Calculations on L12 Pd3Sn with PET-OMAD-S (machine-learned potential) yield a lowest optical phonon at the zone centre (negative if imaginary) of 114.2 cm⁻¹, a mean linear thermal expansion coefficient at 300 K of 12.87 10⁻⁶/K, a mean Grüneisen parameter at 300 K of 2.469, a heat capacity at constant pressure at 300 K of 99.00 J/(mol K) and an entropy at 298.15 K of 152.36 J/(mol K). In the lab, it shows a linear thermal expansion coefficient of 12.8 10⁻⁶/K (293 K).
With GGA-PBEsol, we obtain for A15 GeV3 (Pm-3n) a lowest optical phonon at the zone centre (negative if imaginary) of 126.3 cm⁻¹, a mean linear thermal expansion coefficient at 300 K of 7.750 10⁻⁶/K, a mean Grüneisen parameter at 300 K of 1.550, a heat capacity at constant pressure at 300 K of 95.92 J/(mol K) and an entropy at 298.15 K of 109.76 J/(mol K). In the lab, GeV3 (Pm-3n) shows a standard entropy of 114.4 J/(mol K) (cubic, 298 K).
Calculations on delafossite CuGaO2 with GGA-PBEsol yield a lowest optical phonon at the zone centre (negative if imaginary) of 130.6 cm⁻¹, a mean linear thermal expansion coefficient at 300 K of 6.899 10⁻⁶/K, a thermal expansion coefficient across the c axis at 300 K of 9.283 10⁻⁶/K, a thermal expansion coefficient along the c axis at 300 K of 2.132 10⁻⁶/K, a mean Grüneisen parameter at 300 K of 1.107 and a heat capacity at constant pressure at 300 K of 78.20 J/(mol K).
With PBEsol, harmonic, we obtain for cubic SeTh (Pm-3m) (element: Th) a ratio of the lowest phonon gap's upper edge to its lower (1 if there is no gap) by PBEsol of 1, a zero-point energy by PBEsol of 22.6 meV per atom, a vibrational entropy at 298 K by PBEsol of 79.4 J/(mol K), a mean frequency of Th's vibrations by PBEsol of 102 cm⁻¹, a mean force constant of Th by PBEsol of 154 N/m and a root-mean-square displacement of Th along one axis at 0 K by PBEsol of 0.028 Å.
With PET-OMAD-S (machine-learned potential), we obtain for tetragonal GeHfS (P4/nmm) a mean linear thermal expansion coefficient at 300 K of 8.949 10⁻⁶/K, a mean Grüneisen parameter at 300 K of 1.562, a heat capacity at constant pressure at 300 K of 70.05 J/(mol K) and an entropy at 298.15 K of 91.35 J/(mol K).
With GGA-PBEsol, we obtain for cubic Cu (Fm-3m) a mean linear thermal expansion coefficient at 300 K of 14.02 10⁻⁶/K, a mean Grüneisen parameter at 300 K of 2.012, a heat capacity at constant pressure at 300 K of 24.23 J/(mol K) and an entropy at 298.15 K of 31.37 J/(mol K). Measurements on it find a linear thermal expansion coefficient of 16.7 10⁻⁶/K (fcc, 293 K), a Grüneisen parameter of 2 (295 K, from tabulated expansion), a heat capacity of 24.5 J/(mol K) (300 K) and a standard entropy of 33.2 J/(mol K) (298 K).
Calculations on delafossite CuAlO2 (R-3m) (at 6 GPa) with GGA-PBEsol yield an entropy at 298.15 K of 62.60 J/(mol K). As measured, CuAlO2 (R-3m) at ambient pressure has a standard entropy of 16 cal/(mol K) (298 K).
With r2SCAN, harmonic, we obtain for orthorhombic LiLuO2 (Pnma) (element: Li) a ratio of the lowest phonon gap's upper edge to its lower (1 if there is no gap) by r2SCAN of 1.05, a zero-point energy by r2SCAN of 64.1 meV per atom, a vibrational entropy at 298 K by r2SCAN of 77.6 J/(mol K), a mean frequency of Li's vibrations by r2SCAN of 422 cm⁻¹, a mean force constant of Li by r2SCAN of 81 N/m and a root-mean-square displacement of Li along one axis at 0 K by r2SCAN of 0.0821 Å.
With PET-OMAD-S (machine-learned potential), we obtain for B3 AlAs a mean linear thermal expansion coefficient at 300 K of 3.966 10⁻⁶/K, a mean Grüneisen parameter at 300 K of 0.499, a heat capacity at constant pressure at 300 K of 44.38 J/(mol K) and an entropy at 298.15 K of 56.24 J/(mol K). As measured, AlAs (F-43m) has a linear thermal expansion coefficient of 5.2 10⁻⁶/K (300 K), a Grüneisen parameter of 0.66 (high-temperature value, thermal expansion), a heat capacity of 45.8 J/(mol K) (zincblende, single crystal) and a standard entropy of 60.2 J/(mol K) (cubic, 298 K).
Calculations on hexagonal BeH2IrLa (P63/mmc) (element: H) with PET-MAD, harmonic (on a structure that the potential relaxed and DFT didn't) yield a ratio of the lowest phonon gap's upper edge to its lower (1 if there is no gap) by a learned potential of 2.19, a zero-point energy by a learned potential of 108.6 meV per atom, a vibrational entropy at 298 K by a learned potential of 110.5 J/(mol K), a harmonic heat capacity at 298 K by a learned potential of 77.0 J/(mol K), a mean frequency of H's vibrations by a learned potential of 1180 cm⁻¹ and a root-mean-square displacement of H along one axis at 298 K by a learned potential of 0.148 Å.
Calculations on zinc-blende GaP (F-43m) with PET-OMAD-S (machine-learned potential) yield a mean linear thermal expansion coefficient at 300 K of 4.827 10⁻⁶/K, a mean Grüneisen parameter at 300 K of 0.628, a heat capacity at constant pressure at 300 K of 44.02 J/(mol K) and an entropy at 298.15 K of 54.08 J/(mol K). Measurements on GaP (F-43m) find a linear thermal expansion coefficient of 5.3 10⁻⁶/K (cubic), a Grüneisen parameter of 0.76 (high-temperature value, thermal expansion), a heat capacity of 43.8 J/(mol K) (cubic) and a standard entropy of 52.3 J/(mol K) (298 K).
With a learned potential, harmonic, at constant volume, on a structure that the potential relaxed and DFT didn't, we obtain for Sr2AgO2I2 (I4/mmm) (element: O) a harmonic heat capacity at 298 K by a learned potential of 161.7 J/(mol K).
Calculations on chalcopyrite InLiTe2 with PET-OMAD-S (machine-learned potential) yield a mean linear thermal expansion coefficient at 300 K of 13.49 10⁻⁶/K, a mean Grüneisen parameter at 300 K of 0.890, a heat capacity at constant pressure at 300 K of 94.68 J/(mol K) and an entropy at 298.15 K of 163.00 J/(mol K).
With r2SCAN, quasi-harmonic to first order, at constant pressure, with the electrons' part, if any, we obtain for hexagonal B2Ru3Tm (P6/mmm) a heat capacity at constant pressure at 300 K by r2SCAN of 132.6 J/(mol K).
Calculations on triclinic F2Na (P-1) with a learned potential, harmonic, at constant volume, on a structure that the potential relaxed and DFT didn't yield a harmonic heat capacity at 298 K by a learned potential of 66.0 J/(mol K).
With GGA-PBEsol, we obtain for AgInTe2 chalcopyrite a mean linear thermal expansion coefficient at 300 K of 5.436 10⁻⁶/K, a mean Grüneisen parameter at 300 K of 0.595, a heat capacity at constant pressure at 300 K of 97.56 J/(mol K) and an entropy at 298.15 K of 189.40 J/(mol K). Experimentally, AgInTe2 (I-42d) has a linear thermal expansion coefficient of 4.3 10⁻⁶/K (chalcopyrite, polycrystal).
With r2SCAN, harmonic, at constant volume, we obtain for CaBeC (Pnma) a harmonic heat capacity at 298 K by r2SCAN of 52.5 J/(mol K).
With PET-OMAD-S (machine-learned potential), we obtain for 4H-Au (P63/mmc) a lowest optical phonon at the zone centre (negative if imaginary) of 28.12 cm⁻¹, a mean linear thermal expansion coefficient at 300 K of 16.26 10⁻⁶/K, a mean Grüneisen parameter at 300 K of 3.280, a heat capacity at constant pressure at 300 K of 25.71 J/(mol K) and an entropy at 298.15 K of 48.63 J/(mol K). Experimentally, Au (Fm-3m) has a linear thermal expansion coefficient of 14.4 10⁻⁶/K (273 to 373 K), a Grüneisen parameter of 3.17 (298 K, heat capacity taken from Debye model, expansion and bulk modulus) and a heat capacity of 25.5 J/(mol K) (298 K). Experimentally, Au (fcc, Fm-3m) has a standard entropy of 47.4 J/(mol K) (298.15 K).
With PET-OMAD-S (machine-learned potential), we obtain for B20 AlPt (P213) a lowest optical phonon at the zone centre (negative if imaginary) of 89.63 cm⁻¹, a mean linear thermal expansion coefficient at 300 K of 10.45 10⁻⁶/K, a mean Grüneisen parameter at 300 K of 2.186, a heat capacity at constant pressure at 300 K of 46.54 J/(mol K) and an entropy at 298.15 K of 62.94 J/(mol K).
With PBEsol+DMFT at 600 K, paramagnetic, we obtain for cubic O3RuSr (double counting: following, kelvin: 600) a paramagnet's gap by DMFT of 0.0 eV, a mass enhancement by DMFT of 2.3, an electronic heat capacity coefficient γ by DMFT, per formula unit of 38.8 mJ/(mol K²), a paramagnet's largest lasting local moment along one axis by DMFT of 1.1 μB and a largest instantaneous local moment along one axis by DMFT of 1.79 μB. In the lab, O3RuSr (Pnma) shows a Sommerfeld coefficient of 33 mJ/(mol K²). In the lab, O3RuSr (phase not stated) shows a band gap of 0 eV (metallic, no gap).
With PET-OMAD, quasi-harmonic to first order, at constant pressure (on a structure that the potential relaxed and DFT didn't), we obtain for TcRuAl2 (Fm-3m) a heat capacity at constant pressure at 300 K by a learned potential of 91.2 J/(mol K).
With PBEsol+DMFT at 600 K with a fixed double counting, we obtain for ThCr2Si2-type KNi2Se2 (double counting: fixed, kelvin: 600) a magnetic ions' share of the states at the poorer edge of the gap by DMFT, taken as 0 if there is no gap or a wide band sets it of 0.0 % and an electronic heat capacity coefficient by DMFT of 27.0 mJ/(mol K²). Experimentally, KNi2Se2 (I4/mmm) has a Sommerfeld coefficient of 44 mJ/(mol K²) (with a mass enhanced only at low temperatures, from 2 to 10 K, by heat capacity, on a powder).
Calculations on CuAu-ordered GaP0.5As0.5 with GGA-PBEsol yield an entropy at 298.15 K of 59.32 J/(mol K).
With GGA-PBEsol, we obtain for Li2AgAl (F-43m) a lowest optical phonon at the zone centre (negative if imaginary) of 183.0 cm⁻¹, a mean linear thermal expansion coefficient at 300 K of 21.41 10⁻⁶/K, a mean Grüneisen parameter at 300 K of 1.475, a heat capacity at constant pressure at 300 K of 90.92 J/(mol K) and an entropy at 298.15 K of 107.72 J/(mol K).
Calculations on hexagonal AuK6NaSe3 (P63mc) (element: K) with r2SCAN+rVV10, harmonic, at constant volume yield a harmonic heat capacity at 298 K by r2SCAN of 267 J/(mol K).
With PBEsol, quasi-harmonic to first order, at constant pressure, with the electrons' part, if any, we obtain for tetragonal Au2PbY2 (P42/mnm) a heat capacity at constant pressure at 300 K by PBEsol of 127.5 J/(mol K).
Calculations on orthorhombic BiGdO6Sc2 (Pmn21) with r2SCAN, quasi-harmonic to first order, at constant pressure, with the electrons' part, if any yield a heat capacity at constant pressure at 300 K by r2SCAN of 205 J/(mol K).
With GGA-PBEsol, we obtain for zinc-blende AsGa (F-43m) a mean linear thermal expansion coefficient at 300 K of 6.193 10⁻⁶/K, a mean Grüneisen parameter at 300 K of 0.755, a heat capacity at constant pressure at 300 K of 46.70 J/(mol K) and an entropy at 298.15 K of 66.06 J/(mol K). Experiment gives it a linear thermal expansion coefficient of 5.8 10⁻⁶/K (undoped), a Grüneisen parameter of 0.75 (high-temperature value, thermal expansion), a heat capacity of 50.6 J/(mol K) (zincblende, 300 K) and a standard entropy of 64.2 J/(mol K) (298 K).
With a learned potential, harmonic, at constant volume, on a structure that the potential relaxed and DFT didn't, we obtain for orthorhombic F2O3SeZr (Pnma) a harmonic heat capacity at 298 K by a learned potential of 133.7 J/(mol K).
Calculations on AgCaBr3 (P-6c2) (temperature: 300) with PET-OMAD, anharmonic (SCPH), at 300 K (on a structure that the potential relaxed and DFT didn't) yield a volume at 300 K by SCPH in a learned potential of 29.37 Å³ per atom and a vibrational entropy at 300 K by SCPH in a learned potential of 238.0 J/(mol K).
With GGA-PBEsol, we obtain for cubic Al3Rh (Pm-3m) a lowest optical phonon at the zone centre (negative if imaginary) of 140.1 cm⁻¹, a mean linear thermal expansion coefficient at 300 K of 14.58 10⁻⁶/K, a mean Grüneisen parameter at 300 K of 2.448, a heat capacity at constant pressure at 300 K of 92.88 J/(mol K) and an entropy at 298.15 K of 107.92 J/(mol K).
With harmonic phonons (r2SCAN+U, with PBE+U's Born charges), we obtain for perovskite F3KNi a ratio of the lowest phonon gap's upper edge to its lower (1 if there is no gap) by r2SCAN+U of 1.09, a zero-point energy by r2SCAN+U of 43.9 meV per atom, a vibrational entropy at 298 K by r2SCAN+U of 133.0 J/(mol K) and a harmonic heat capacity at 298 K by r2SCAN+U of 110.0 J/(mol K). When it is measured, the heat capacity is 114.2 J/(mol K) (cubic perovskite, 298 K).